compound	space group	system	functional	remark	result	measured
trigonal Bi2Ba2Se5	P-3m1, trigonal	-	r2SCAN+rVV10	-	E above hull 97 meV atom⁻¹; E_coh 3.81 eV atom⁻¹; mass density 6.30 g/cm^3; formation energy with SOC -1.187 eV atom⁻¹	-
tetragonal ordered Sn0.25Ge0.5Si0.25	I-42d, tetragonal	negative charge carriers (e⁻)	HSE06 with spin–orbit coupling	-	Seebeck coefficient at 300 K and a carrier concentration of 1e+18 cm⁻³ -487 μV K⁻¹; Seebeck coefficient at 300 K and a carrier concentration of 1e+19 cm⁻³ -293 μV K⁻¹; Seebeck coefficient at 300 K and a carrier concentration of 1e+20 cm⁻³ -124 μV K⁻¹; Seebeck coefficient at 300 K and a carrier concentration of 1e+21 cm⁻³ -42 μV K⁻¹	-
triclinic In2HgK2I6	P-1, triclinic	-	r2SCAN+rVV10	-	minimum mercury–indium bond distance d_min 2.70 angstrom; minimum indium–iodine bond distance d_min 2.82 angstrom; minimum potassium–iodine bond distance d_min 3.54 angstrom	-
rhombohedral Ta2Li16ON8	R-3, rhombohedral	300 K	r²SCAN	-	lattice thermal conductivity (kL) 4.7 W m⁻¹ K⁻¹; lattice contribution to thermal conductivity in the isotopically pure limit 4.7 W m⁻¹ K⁻¹; κph with boundary scattering for 100 nm grains 3.6 W m⁻¹ K⁻¹; thermal diffusivity due to phonons 1.5 mm²/s; CV 3.07 MJ/(m³ K); mode-heat-capacity-weighted average anharmonic linewidth as a percentage of frequency 3.4	-
hexagonal AlI3O9	P63, hexagonal	-	r²SCAN	-	I quadrupolar coupling magnitude 938 MHz; highest NQR transition frequency for I 278 MHz	-
hexagonal CuScGe	P-62m, hexagonal	-	r²SCAN	-	plasma frequency ωp 1.84 eV; root-mean-square Fermi velocity 3.75 ×10⁵ m/s; product of resistivity and mean free path 56.0 ×10⁻¹⁶ Ω m²; smallest intraband plasma frequency 1.47 eV; maximum plasma energy ħω_p 2.42 eV; electrical resistivity times electron mean free path (ρ·λ) for transport along the best axis 34.5 ×10⁻¹⁶ Ω m²	-
interface of ZnSe with Zn0.875Hg0.125S, (001) orientation, at the in-plane lattice constant of ZnSe	-	-	HSE06 with spin–orbit coupling	-	conduction band discontinuity ΔEc (positive if higher in the second layer) -0.173 eV; valence band discontinuity ΔEv (positive if higher in the first layer) 0.341 eV; computed bandgap of the first layer 2.323 eV; computed bandgap of the second layer 2.492 eV	-
orthorhombic CoFe11B24	Cmc21, orthorhombic	-	r²SCAN	-	volume 7.1 Å³/atom	-
rhombohedral BiLaO3	R3c, rhombohedral	-	HSE06	-	net magnetization 0.00 μ_B/atom	-
orthorhombic CdAsP	I212121, orthorhombic	holes	r2SCAN with spin–orbit coupling	The undoped crystal's own electrons and holes change the coefficient by 10 μV/K or more up to 10¹⁸ per cm³ at 900 K, and the second set's often at heavier doping and lower temperature too. Those values hang on the gap, and on giving electrons and holes the same relaxation time. r2SCAN usually makes a gap too narrow. HSE06 gives these bands a gap of 1.16 eV	Seebeck coefficient at 300 K and a carrier concentration of 1e+18 cm⁻³ 525 μV K⁻¹; Seebeck coefficient at 300 K and a carrier concentration of 1e+19 cm⁻³ 329 μV K⁻¹; Seebeck coefficient at 300 K and a carrier concentration of 1e+20 cm⁻³ 147 μV K⁻¹; Seebeck coefficient at 300 K and a carrier concentration of 1e+21 cm⁻³ 36 μV K⁻¹	-
orthorhombic MoCaO3	Pnma, orthorhombic	-	r²SCAN	-	volume 11.8 Å³/atom	volume 11.84 Å³/atom (diffraction)
tetragonal In2Zr6N	P4/mmm, tetragonal	-	r²SCAN	-	density of states within about 0.2 eV of the Fermi energy 0.929 states/eV per atom	-